First-principles data

Q: What does r²SCAN+rVV10 give for SbSe [P-3m1]?
A: The constant-volume heat capacity at 50 K is 25.8 J/(mol K), the constant-volume heat capacity at 100 K is 40.6 J/(mol K), the constant-volume heat capacity at 200 K is 47.2 J/(mol K), the constant-volume heat capacity at 298 K is 48.6 J/(mol K), the constant-volume heat capacity at 600 K is 49.6 J/(mol K) and the constant-volume heat capacity at 1000 K is 49.8 J/(mol K).

Q: What does r²SCAN+U give for SrMo3(BO3)4 [P1]?
A: The constant-volume heat capacity at 50 K is 42 J/(mol K), the constant-volume heat capacity at 100 K is 126 J/(mol K), the constant-volume heat capacity at 200 K is 244 J/(mol K), the constant-volume heat capacity at 298 K is 316 J/(mol K), the constant-volume heat capacity at 600 K is 424 J/(mol K) and the constant-volume heat capacity at 1000 K is 466 J/(mol K).

Task: estimate the r²SCAN+rVV10 result for AgVP2Se6 [P1].
Answer: constant-volume heat capacity at 50 K 88 J/(mol K), constant-volume heat capacity at 100 K 155 J/(mol K), constant-volume heat capacity at 200 K 208 J/(mol K), constant-volume heat capacity at 298 K 228 J/(mol K), constant-volume heat capacity at 600 K 243 J/(mol K) and constant-volume heat capacity at 1000 K 247 J/(mol K)

Q: What does r2SCAN give for Sc2Se3O10 [P2_1/c]?
A: The constant-volume heat capacity at 50 K is 54 J/(mol K), the constant-volume heat capacity at 100 K is 126 J/(mol K), the constant-volume heat capacity at 200 K is 222 J/(mol K), the constant-volume heat capacity at 298 K is 274 J/(mol K), the constant-volume heat capacity at 600 K is 339 J/(mol K) and the constant-volume heat capacity at 1000 K is 360 J/(mol K).

Q: What does r2SCAN give for VNi2AgS4 [P-42m]?
A: The constant-volume heat capacity at 50 K is 51.2 J/(mol K), the constant-volume heat capacity at 100 K is 100.0 J/(mol K), the constant-volume heat capacity at 200 K is 156.8 J/(mol K), the constant-volume heat capacity at 298 K is 177.6 J/(mol K), the constant-volume heat capacity at 600 K is 193.6 J/(mol K) and the constant-volume heat capacity at 1000 K is 197.6 J/(mol K).

Q: What does r2SCAN give for barium magnesium tantalum oxide (Ba3MgTa2O9) [P-3m1]?
A: The constant-volume heat capacity at 50 K is 60 J/(mol K), the constant-volume heat capacity at 100 K is 147 J/(mol K), the constant-volume heat capacity at 200 K is 252 J/(mol K), the constant-volume heat capacity at 298 K is 302 J/(mol K), the constant-volume heat capacity at 600 K is 352 J/(mol K) and the constant-volume heat capacity at 1000 K is 366 J/(mol K).

Q: What does r²SCAN+rVV10 give for graphite (carbon) (C) [P6_3/mmc]?
A: The constant-volume heat capacity at 50 K is 0.5 J/(mol K), the constant-volume heat capacity at 100 K is 1.7 J/(mol K), the constant-volume heat capacity at 200 K is 4.9 J/(mol K), the constant-volume heat capacity at 298 K is 8.4 J/(mol K), the constant-volume heat capacity at 600 K is 16.4 J/(mol K) and the constant-volume heat capacity at 1000 K is 21.0 J/(mol K).
Measurements on it find a heat capacity of 8.5 J/(mol K) (graphite, 298.15 K, evaluated table of thermochemical data).

Task: estimate the r²SCAN+U result for MnMgF4 [P2_1/c].
Answer: constant-volume heat capacity at 50 K 18.6 J/(mol K), constant-volume heat capacity at 100 K 56.4 J/(mol K), constant-volume heat capacity at 200 K 105.6 J/(mol K), constant-volume heat capacity at 298 K 126.0 J/(mol K), constant-volume heat capacity at 600 K 142.8 J/(mol K) and constant-volume heat capacity at 1000 K 147.0 J/(mol K)

Task: estimate the r2SCAN result for Cu2CaO4 [I4_1/a].
Answer: constant-volume heat capacity at 50 K 13.3 J/(mol K), constant-volume heat capacity at 100 K 48.3 J/(mol K), constant-volume heat capacity at 200 K 101.5 J/(mol K), constant-volume heat capacity at 298 K 130.9 J/(mol K), constant-volume heat capacity at 600 K 161.0 J/(mol K) and constant-volume heat capacity at 1000 K 169.4 J/(mol K)

Task: estimate the r²SCAN+rVV10 result for GaPSe4 [I-4].
Answer: constant-volume heat capacity at 50 K 52.8 J/(mol K), constant-volume heat capacity at 100 K 91.8 J/(mol K), constant-volume heat capacity at 200 K 125.4 J/(mol K), constant-volume heat capacity at 298 K 136.8 J/(mol K), constant-volume heat capacity at 600 K 146.4 J/(mol K) and constant-volume heat capacity at 1000 K 148.2 J/(mol K)

Q: What does r2SCAN give for BaF4 [P2_1/m]?
A: The constant-volume heat capacity at 50 K is 31.0 J/(mol K), the constant-volume heat capacity at 100 K is 66.5 J/(mol K), the constant-volume heat capacity at 200 K is 100.0 J/(mol K), the constant-volume heat capacity at 298 K is 112.0 J/(mol K), the constant-volume heat capacity at 600 K is 121.0 J/(mol K) and the constant-volume heat capacity at 1000 K is 123.5 J/(mol K).

Q: What does r2SCAN give for zircon-type scandium orthophosphate (ScPO4)?
A: The constant-volume heat capacity at 50 K is 6.6 J/(mol K), the constant-volume heat capacity at 100 K is 31.2 J/(mol K), the constant-volume heat capacity at 200 K is 72.0 J/(mol K), the constant-volume heat capacity at 298 K is 96.0 J/(mol K), the constant-volume heat capacity at 600 K is 129.0 J/(mol K) and the constant-volume heat capacity at 1000 K is 141.0 J/(mol K).
As measured, it has a heat capacity of 93.05 J/(mol K) (298 K).

Task: estimate the r²SCAN+rVV10 result for germanium monoselenide (GeSe) [R-3m].
Answer: constant-volume heat capacity at 50 K 18.6 J/(mol K), constant-volume heat capacity at 100 K 35.6 J/(mol K), constant-volume heat capacity at 200 K 45.4 J/(mol K), constant-volume heat capacity at 298 K 47.8 J/(mol K), constant-volume heat capacity at 600 K 49.4 J/(mol K) and constant-volume heat capacity at 1000 K 49.6 J/(mol K)
In the lab, GeSe (Pnma) shows a heat capacity of 49.88 J/(mol K) (298.15 K).

Q: What does r²SCAN+U give for β′-lithium nickel phosphate (LiNiPO4)?
A: The constant-volume heat capacity at 50 K is 9.8 J/(mol K), the constant-volume heat capacity at 100 K is 39.9 J/(mol K), the constant-volume heat capacity at 200 K is 88.2 J/(mol K), the constant-volume heat capacity at 298 K is 116.2 J/(mol K), the constant-volume heat capacity at 600 K is 152.6 J/(mol K) and the constant-volume heat capacity at 1000 K is 165.9 J/(mol K).

Q: What does r²SCAN+rVV10 give for PdCuF4 [P2_1/c]?
A: The constant-volume heat capacity at 50 K is 30.0 J/(mol K), the constant-volume heat capacity at 100 K is 64.8 J/(mol K), the constant-volume heat capacity at 200 K is 106.8 J/(mol K), the constant-volume heat capacity at 298 K is 126.0 J/(mol K), the constant-volume heat capacity at 600 K is 142.8 J/(mol K) and the constant-volume heat capacity at 1000 K is 147.0 J/(mol K).

Task: estimate the r²SCAN+U result for MnNa6O4 [P6_3mc].
Answer: constant-volume heat capacity at 50 K 44 J/(mol K), constant-volume heat capacity at 100 K 125 J/(mol K), constant-volume heat capacity at 200 K 211 J/(mol K), constant-volume heat capacity at 298 K 241 J/(mol K), constant-volume heat capacity at 600 K 265 J/(mol K) and constant-volume heat capacity at 1000 K 271 J/(mol K)